Experimental results

composition	volume of the unit cell (experimental)
TiFe (A2, Pm-3m, Z = 1, probably ordered as B2 type)	26.2 Å³, or 13.10 Å³ per atom
C16H8Cl3Cu2N4S4Se4 (P-1, 41 atoms per cell, 120 K, diffraction)	592.1 Å³, or 14.44 Å³ per atom